Computed values

| crystal | symmetry | system | measured | theory | remark | result |
|---|---|---|---|---|---|---|
| Hg2UO4 | R-3m | - | - | PBEsol, harmonic | - | minimum PBEsol ω_opt at Γ (< 0 if imaginary) 21 1/cm; ω_max(Γ) (PBEsol, no NAC) 614 1/cm; min ω_ph(q) over cell-doubling q (PBEsol, < 0 if imaginary) -90 1/cm; PBEsol frequency of the most unstable phonon mode (negative, or 0 if no mode is unstable) -105 1/cm; ω_max (PBEsol phonons) 675 1/cm |
| NbCo2Pt | I-4m2 | - | - | r²SCAN | - | theoretical density 12.43 g/cc; E_compound − E_competing phases 47 meV atom⁻¹; atomisation energy per atom 5.70 eV atom⁻¹; Fermi-level density of states 0.49 per eV per atom |
| Ag2CuSn | Fm-3m | - | - | GGA-PBE | - | D(E) averaged from about 0.2 eV below to about 0.2 eV above E_F 0.216 states/eV per atom; mean magnitude of the group velocity on the Fermi surface 11.92 10⁵ m/s; elastic stiffness c11 71.93 GPa; elastic stiffness c12 82.26 GPa; elastic stiffness c44 29.07 GPa |
| Li14Si3B3 | Pm | - | - | GGA-PBE | - | mean atomic volume 14.4 A^3/atom |
| Pb5CdTe6 | C2/m | -1% uniaxial strain along [100] | - | HSE06@PBE | - | calculated smallest valence-to-conduction band gap at the same k-point 1.207 eV |
| LaAg4In | F-43m | - | - | GGA-PBE | - | theoretical density 8.73 g/cc; E_compound − E_competing phases -25 meV atom⁻¹; atomisation energy per atom 3.05 eV atom⁻¹ |
| aluminum nitride | - | -2.25% biaxial strain in the (0001) plane | unstrained AlN (2H, P63mc): band gap 6.2 eV (300 K) | PW91 | - | calculated smallest valence-to-conduction band gap at the same k-point 4.565 eV |
| KO3Br | R3m | +1.2% biaxial strain in the (0001) plane | - | HSE06@PBE | - | calculated E_g 5.07 eV |
| Na5CuO2S | P4/mmm | - | - | HSE | - | calculated E_g 3.17 eV |
| boron oxyfluoride | Amm2 | - | - | HSE | - | calculated direct gap E_g^dir 8.99 eV |
| Ta2RuPt | I4/mmm | - | - | AM05 | - | D(E) averaged from about 0.2 eV below to about 0.2 eV above E_F 0.656 states/eV per atom; mean magnitude of the group velocity on the Fermi surface 5.740 10⁵ m/s |
| ⅔ CH3 + ⅓ Br on Si(111) at −3% strain | - | - | - | LDA | counted from the hydrogen-terminated face | surface stress change Δτ -0.113 N/m |
| K4HgAs2 | R-3m | - | - | an independent-particle absorption spectrum (r2SCAN+rVV10, shifted to HSE06's gap) | by direct transitions alone, 0.66 eV above the indirect gap | photon energy at α = 1 × 10⁴ cm⁻¹ 2.08 eV |
| AcPd2As2 | I4/mmm | - | - | r²SCAN | - | theoretical density 9.53 g/cc; E_compound − E_competing phases 36 meV atom⁻¹; atomisation energy per atom 4.46 eV atom⁻¹; Fermi-level density of states 0.30 per eV per atom |
| PbGa2O4 | Ama2 | - | - | HSE | - | calculated direct gap E_g^dir 4.80 eV |
| HfSSe | P3m1 | substitutional chlorine on the sulfur site, 1 in 9 | - | RPBE | doubtful | net μ_spin per cell 0.411 μB; largest local spin magnetic moment μ_spin 0.053 μB |
| LiVTe2 | P-3m1 | - | - | GGA-PBE | - | E_form -0.56 eV atom⁻¹ |
| Heusler TiRu2Al | - | - | - | optB88-vdW | - | E_form -0.76 eV atom⁻¹ |
| h-MnScO3 | - | - | ordered moment 4 μB (hexagonal, for Mn, 4.2 K, approximate) | r²SCAN | - | max. atomic moment 3.13 μB |
| Mg3MoO6 | R-3 | - | - | r2SCAN+U | - | bulk modulus 146 GPa |
| Ca2CrN3 | P-1 | - | - | GGA-PBE | - | calculated E_g 0.80 eV |
| Ba3FeTe4Br | I4/mcm | - | - | GGA-PBE | - | E_form -1.32 eV atom⁻¹ |
| La3NiSi3 | Imm2 | - | - | r²SCAN | - | E_form -0.77 eV atom⁻¹ |
| orthorhombic perovskite sodium nickel fluoride | - | - | - | r2SCAN+U | - | maximal altermagnetic spin-splitting energy 0.09 eV; average altermagnetic spin splitting 0.008 eV; energy of the lowest non-altermagnetic order relative to the lowest altermagnetic order 6.4 meV per magnetic atom |
| CsLi(NH2)2 | P6222 | - | - | r2SCAN+rVV10 | - | E_form -0.54 eV atom⁻¹ |
| lead uranate | R-3m | - | - | r2SCAN+rVV10 | - | theoretical density 10.12 g/cc; E_compound − E_competing phases -59 meV atom⁻¹; atomisation energy per atom 6.11 eV atom⁻¹ |
| Ag3CuBr4 | R-3m | - | - | GFN1-xTB (tight binding) | doubtful | directional harmonic mean hole mass ⟨1/m_h*⟩⁻¹ 3.022 mₑ |
| Ti3CrC4 | Pm-3m | no spin | - | r²SCAN | - | theoretical density 5.24 g/cc; atomisation energy per atom 6.60 eV atom⁻¹; Fermi-level density of states 0.57 per eV per atom |
| silver cyanide | R3m | - | highest zone-centre phonon 2164 cm⁻¹ (powder, infrared spectroscopy) | r²SCAN | without LO-TO splitting | top zone-centre optical mode 2218 1/cm |
| GaSb grown at 700 °C (anion share 0.6) with Be at a doping level of 10^16.2 cm⁻³ | - | - | - | r2SCAN | - | acceptor ionization energy 0.00997 eV; log₁₀ solid solubility (cm⁻³) 20.46 |
| stannite Cu2MnSnSe4 | I-42m | - | - | r²SCAN | - | bulk modulus 61 GPa |
| CoNi5In2 | Amm2 | double counting: fixed, kelvin: 600 | - | PBEsol+DMFT at 600 K with a fixed double counting, paramagnetic | - | E_g (DMFT, paramagnetic) 0.0 eV; m*/m_DFT from DMFT 2.1; γ per formula unit (DMFT) 83.3 mJ/(mol K²); maximum persistent local magnetic moment along one axis in the paramagnetic state (DMFT) 1.1 μB; max. local √⟨m_z²⟩ (DMFT) 1.64 μB |